Values from experiment

Measurements on Cs5Mo8PH6O32 (Cmcm, 208 atoms per cell, 293 K, diffraction) yield a conventional cell volume of 3272 Å³. By experiment, one obtains for Cs2TaAgS4 (Fddd, 64 atoms per cell, diffraction) a conventional cell volume of 2073 Å³.